Calculations on CuGe4P3 (Pmm2) with r2SCAN yield a formation energy from the elements of -0.09 eV atom⁻¹.

Calculations on KMnAs (P4/nmm) with r²SCAN+rVV10 yield a volume per atom of 24.2 Å3/atom.

Calculations on HgMo3Se3 (P63/m) with derived from a Pourbaix diagram (r²SCAN, with tabulated energies of ions and oxides) yield a highest energy above the Pourbaix hull per Mo atom at pH 0 for potentials from −0.2 to 0.2 V of 1.09 eV.

Calculations on (NO2)BrF6 (Cm) with PBE+D3 yield a D_calc of 2.49 g/cm^3.

With r2SCAN, we obtain for Au2ZrAl (Fm-3m) a volume per atom of 18.1 Å3/atom.

Calculations on CdI2-type germanium diiodide (P-3m1) with r²SCAN+rVV10 yield a D_calc of 5.09 g/cm^3, a formation energy with respect to competing phases of -42 meV atom⁻¹ and a cohesive energy of the solid of 2.63 eV atom⁻¹. In experiments on it, the cohesive energy is 2.31 eV per atom (heats of formation).

With PBEsol, we obtain for delta-Al3Ni2 (P-3m1) (+1% uniaxial strain along [0001]) a phonon-induced electrical resistivity parallel to the basal plane at room temperature of 4.708 micro-ohm cm, a phonon contribution to the c-axis resistivity at room temperature of 6.747 micro-ohm cm, a λ_ep of 0.137 and an electron MFP at room temperature of 28.41 nm.

With SevenNet-l3i5 (machine-learned potential), we obtain for D022 titanium trialuminide (I4/mmm) (+1.5% equibiaxial strain in (001), other strain components zero) (remark: without LO-TO splitting) a highest Γ-point phonon frequency of 301 cm⁻¹.

With r²SCAN+D3(BJ), we obtain for a sheet of In2TeSe (Pmn21) (2 layers) a cleavage energy of 0.24 J m⁻².

Calculations on ordered In0.5Sc0.5N (R3m) with PBE yield a formation energy from the elements of -0.76 eV atom⁻¹.

With r²SCAN+rVV10, we obtain for HgBO2 (P-1) a volume per atom of 14.1 Å3/atom.

Calculations on Al4Si4C7 (R-3m) with r²SCAN+rVV10 with independent particles and HSE06's gap yield a high-frequency dielectric constant ε_∞ in the independent-particle approximation of 6.61, a variation of the optical absorption onset with polarisation of 0.46 eV, a theoretical maximum solar cell efficiency for a film 500 nm thick of 2.4 % and an optical absorption coefficient α at 589 nm of 0.00 per μm.

Calculations on Co3Ni2Be4P (P4/nmm) with r2SCAN (remark: the magnetic order is undecided) yield a largest site-resolved magnetic moment of 0.57 μ_B, a μ_0M_s of 0.04 T, a magnitude of the spin polarisation P at the Fermi energy of 20 % and an energetic preference for ferromagnetism over the lowest-lying alternative ordering of 1 meV per magnetic atom.

With r²SCAN+rVV10, we obtain for Y12Ni3Zn4 (R3) a volume per atom of 24.6 Å3/atom.

Calculations on palmierite-type strontium orthovanadate with PBE0 yield a calculated E_g^dir of 6.36 eV and a D_calc of 4.47 g/cm^3. When it is measured, the optical gap is 3.75 eV (powder, diffuse reflectance edge).

Calculations on In3Bi2 (P-3m1) with rev-vdW-DF2 yield a formation energy from the elements of 0.04 eV atom⁻¹.